monoclinic Pb7O7BBr3 (space group C2/c); PBEsol; mean atomic volume 21 Å^3/atom [observed: volume 21.17 Å³/atom (293 K, diffraction)]
hexagonal Ta6O19Te2 (space group P63/m), Te_Ta defect; DD-RSH-CAM; transition level (1+/1-) above E_v 3.15 eV; transition level (1+/1-) below E_c 2.13 eV
monoclinic KNaS2H2 (space group C2/m); r2SCAN+rVV10; Bader partial charge averaged over K sites 0.81 e; Bader partial charge averaged over Na sites 0.87 e; Bader partial charge averaged over H sites -0.06 e; Bader partial charge averaged over S sites -0.78 e
HfSiO4 (space group I41/amd), P on Si's site next to a vacancy of Hf; HSE06 (remark: P_Si–v_Hf can rearrange into a lower defect); transition level (1-/3-) above E_v 1.89 eV; transition level (1-/3-) below E_c 5.35 eV
orthorhombic NiLa3Si3 (space group Imm2); r2SCAN; net magnetization 0.1 μB per atom
rhombohedral Al4InP4Sb (space group R3m), +3% uniaxial strain along [11-20], other dimensions held; r2SCAN; lowest Γ-point phonon frequency excluding acoustic modes (imaginary reported as negative) 44.18 cm-1
La2PdS3 (space group C2/c); r2SCAN + spin-orbit coupling; Seebeck coefficient at zero doping and 900 K with 1/τ(E) ∝ DOS(E) -698 μV/K
tetragonal SnCu2Ca5 (space group I4/mcm); r2SCAN; colour parameter L* 80; a* 1; yellowness (b*) 9; chroma C* 9
tetragonal ZnRh3W2 (space group P4/mmm); r2SCAN; orbital-resolved DOS at E_F for W 5d (eV⁻¹ per W atom) 0.63; orbital-resolved DOS at E_F for Rh 4d (eV⁻¹ per Rh atom) 0.40; orbital-resolved DOS at E_F for Zn 3d (eV⁻¹ per Zn atom) 0.013
Ga2GeS (space group I-42d); r2SCAN; Ga root mean square displacement (1D RMSD) at 298 K 0.101 Å; Ge root mean square displacement (1D RMSD) at 298 K 0.094 Å; S root mean square displacement (1D RMSD) at 298 K 0.090 Å
Ti3Sn (space group Pm-3n), (211) surface; r2SCAN; workfunction 3.8 eV
monoclinic Sn3Te2Cl2 (space group C2/m); r2SCAN+rVV10; mean atomic volume 31 Å^3/atom
DyCuGe (space group P63mc); r2SCAN (remark: 4f moments left out); net magnetization 0.0 μB per atom
orthorhombic Zr2ScN3 (space group Immm); r2SCAN; 3d orbital population per Sc atom (occupied states) 1.5; occupied Sc 3d band centre relative to E_F -4.14 eV; 4d orbital population per Zr atom (occupied states) 2.4; occupied Zr 4d band centre relative to E_F -4.31 eV; 2p orbital population per N atom (occupied states) 4.2; occupied N 2p band centre relative to E_F -4.94 eV
monoclinic Ga2Ge2O7 (space group C2/m); PBEsol; calculated minimum direct band gap 2.590 eV
monoclinic VMnBaF7 (space group C2/c); r2SCAN+U; on-site magnetic moment m_Mn 4.17 μ_B
tetragonal calcium sulfate (space group I-4); r2SCAN; density 1.54 g/cm^3; cohesive energy E_c 4.95 eV per atom [observed: CaSO4 (Cmcm): cohesive energy 2887.8 kJ/mol (298 K, standard enthalpy of atomisation); CaSO4 (anhydrite, Cmcm): density 2.963 g/cm³ (single crystal, 298 K)]
monoclinic ordered Sc2Se0.5S2.5 (space group C2/m), Cl_S defect, site 4i at 0.34 0 0.67; r2SCAN with HSE06 band edges (remark: Its formation energy is below zero at every Fermi level, so either the crystal takes up this defect in bulk, or a competing phase that would limit it isn't listed); donor level (1+/0) above E_v 0.97 eV; donor level (1+/0) below E_c 0.02 eV
InRuSbO6 (space group P42nm); r2SCAN; ab-plane hole mass 7.5 m_0; m_h* (∥ c) 1.2 m_0
BaMgSbF (space group P4/nmm); r2SCAN+rVV10; Ba root mean square displacement (1D RMSD) at 298 K 0.104 Å; Mg root mean square displacement (1D RMSD) at 298 K 0.107 Å; Sb root mean square displacement (1D RMSD) at 298 K 0.098 Å; F root mean square displacement (1D RMSD) at 298 K 0.117 Å
tetragonal AlFe2Ge (space group P4/mmm); r2SCAN; 3d orbital population per Fe atom (occupied states) 7.0; occupied Fe 3d band centre relative to E_F -2.11 eV; 3p orbital population per Al atom (occupied states) 2.3; occupied Al 3p band centre relative to E_F -4.60 eV; 4s orbital population per Ge atom (occupied states) 1.3; occupied Ge 4s band centre relative to E_F -9.89 eV
monoclinic BiSb5S2Te7 (space group Cm); rVV10; formation energy from the elements -0.2 eV per atom
tetragonal CaSrB4C4 (space group P4/nbm); PBEsol; frequency of the highest optical mode at Γ in the computed cell 1286 cm-1; relative energy E_rel (reference: I422 ordering) -12.27 meV/atom; m_h* (harmonic average over directions) 0.512 m_0
sodalite-type Mg4P6N12S, V_Mg defect, in the growth that favours it most; r2SCAN with HSE06 band edges; formation energy (charge +4, Fermi level at VBM) 2.25 eV; formation energy (charge +3, Fermi level at VBM) 2.38 eV; formation energy (charge +2, Fermi level at VBM) 3.10 eV; formation energy (charge -1, Fermi level at VBM) 6.10 eV; formation energy (charge -2, Fermi level at VBM) 8.66 eV
orthorhombic PtPd2ZnO6 (space group Cmmm), conduction-band electrons; r2SCAN + spin-orbit coupling (remark: The undoped crystal's own electrons and holes change the coefficient by 10 μV/K or more up to 10²⁰ per cm³ at 300 K, up to 10²¹ at 600 K and up to 10²¹ at 900 K, and the second set's often at heavier doping and lower temperature too. Those values, of which some even have their sign reversed, hang on the overlap, and on giving electrons and holes the same relaxation time. r2SCAN can close a real gap); maximum S²σ/τ at 300 K for abs(S) ≥ 100 μV/K 11 ×10¹⁰ W/(m K² s)
cubic AuTi6Sb (space group Pm-3); r2SCAN; V_zz at the Ti nucleus -2.72 ×10²¹ V/m²; quadrupole asymmetry parameter for titanium 0.11; Ti quadrupolar coupling magnitude 16.3 MHz; frequency of the uppermost Ti NQR line 3.48 MHz; V_zz at the Sb nucleus -0.12 ×10²¹ V/m²; quadrupole asymmetry parameter for antimony 0.00
cubic magnesium oxide (space group Fm-3m); r2SCAN; net magnetization 0.0 μB per atom
rhombohedral lanthanum chromite; r2SCAN+U and HSE06; wavenumber ν̃ of the most intense IR line 396 cm-1; band strength A of the most intense IR absorption 1590 km/mol; summed IR intensity ΣI_IR 5074 km/mol; highest polar LO phonon frequency 726 cm-1
tetragonal Pt9MnGe2 (space group P4/mmm); r2SCAN; Ge quadrupolar coupling magnitude 0.430 MHz; frequency of the uppermost Ge NQR line 0.071 MHz
trigonal SnB2O3F2 (space group P31m); PBEsol; Debye temperature Θ_D from the average sound velocity 491.3 K
tetragonal In3TiZr12 (space group P4/mmm); r2SCAN; real part of the dielectric function at 633 nm -4.6; imaginary part of the relative permittivity at 633 nm 22
AgGa3As2Se2 (space group P-4m2); r2SCAN; pressure shift rate of the highest-frequency vibrational mode 4.4 cm-1/GPa; Gruneisen parameter of the highest phonon mode 1.01; lowest mode Grüneisen constant from 50 cm-1 upwards -0.6; bulk modulus B 64 GPa